First-principles data

Calculations on CaO₆W₂ (space group C2/m, No. 12) with r2SCAN+U (remark: One compound that might be among its lowest competing phases, W8O21 (from the Materials Project, space group Pbam, with 116 atoms in its primitive cell), went uncalculated, so the energy above the hull may be too low) yield an energy above hull (E_hull) of 84 meV per atom. Calculations on CoFr₄O₃ (space group P1̄, No. 2) with r2SCAN+U+rVV10 yield an energy above hull (E_hull) of 0.0 meV per atom, a ρ_calc of 7.59 g/cc and a formation energy with SOC of -1.250 eV/atom. With r2SCAN+rVV10, we obtain for SrMg2BiSb (space group P3m1) an energy above hull (E_hull) of 2 meV per atom, an energy of cohesion of 3.02 eV/atom, a ρ_calc of 5.03 g/cc and a formation energy with SOC of -0.827 eV/atom. With r2SCAN+rVV10, we obtain for AsBr₆CsSn (space group P312, No. 149) an energy above hull (E_hull) of 120 meV per atom, an energy of cohesion of 2.69 eV/atom, a ρ_calc of 3.70 g/cc and a formation energy with SOC of -0.885 eV/atom. With r2SCAN+rVV10, we obtain for CsRb2Bi2Br9 (space group P-3m1) an energy above hull (E_hull) of 18 meV per atom, an energy of cohesion of 2.86 eV/atom, a ρ_calc of 4.60 g/cc and a formation energy with SOC of -1.320 eV/atom. With r2SCAN+rVV10, we obtain for BrClIIn₃ (space group P2₁/m, No. 11) an energy above hull (E_hull) of 14 meV per atom, an energy of cohesion of 2.77 eV/atom, a ρ_calc of 5.02 g/cc and a formation energy with SOC of -0.733 eV/atom. Calculations on Na₂Se₆Sn₃Zr (space group C2/m, No. 12) with r2SCAN+rVV10 yield an energy above hull (E_hull) of 48 meV per atom, an energy of cohesion of 3.87 eV/atom, a ρ_calc of 5.23 g/cc and a formation energy with SOC of -0.956 eV/atom. Calculations on CuFeO₈P₂ (space group P2₁/m, No. 11) with r2SCAN+U yield an energy above hull (E_hull) of 56 meV per atom and a ρ_calc of 3.56 g/cc. With r2SCAN+rVV10, we obtain for BaBiCdK₂Sb (space group Pmc2₁, No. 26) an energy above hull (E_hull) of 0.0 meV per atom, an energy of cohesion of 2.55 eV/atom, a ρ_calc of 5.06 g/cc and a formation energy with SOC of -0.753 eV/atom. With r2SCAN+rVV10, we obtain for C₁₆H₂₈CoN₂O₈ (space group P1̄, No. 2) an energy above hull (E_hull) of 199 meV per atom, an energy of cohesion of 4.47 eV/atom and a ρ_calc of 1.70 g/cc. With r2SCAN+rVV10, we obtain for CH2ClHgN5 (space group P21/c) an energy above hull (E_hull) of 268 meV per atom, an energy of cohesion of 3.88 eV/atom, a ρ_calc of 4.44 g/cc and a formation energy with SOC of -0.038 eV/atom. Calculations on Na3Ag3HgF8 (space group R-3m) with r2SCAN meta-GGA yield an energy above hull (E_hull) of 42 meV per atom, an energy of cohesion of 3.21 eV/atom, a ρ_calc of 5.63 g/cc and a formation energy with SOC of -1.920 eV/atom. With r2SCAN meta-GGA, we obtain for AgKO₂ (space group Pmmm, No. 47) an energy above hull (E_hull) of 0.0 meV per atom, an energy of cohesion of 3.13 eV/atom and a ρ_calc of 4.75 g/cc. With r2SCAN meta-GGA, we obtain for Cs2NaPrF6 (space group Fm-3m) (remark: 4f levels left out) an energy above hull (E_hull) of 23 meV per atom and a ρ_calc of 4.61 g/cc. With r2SCAN meta-GGA, we obtain for F₆K₂Nb (space group P4₂/mnm, No. 136) an energy above hull (E_hull) of 36 meV per atom, an energy of cohesion of 4.73 eV/atom and a ρ_calc of 2.76 g/cc. With r2SCAN meta-GGA, we obtain for SmCrS3 (space group Pnma) (remark: 4f levels left out) an energy above hull (E_hull) of 0.0 meV per atom, a ρ_calc of 5.29 g/cc and a total mag. moment w/o 4f contribution of 0.00 μB per formula unit.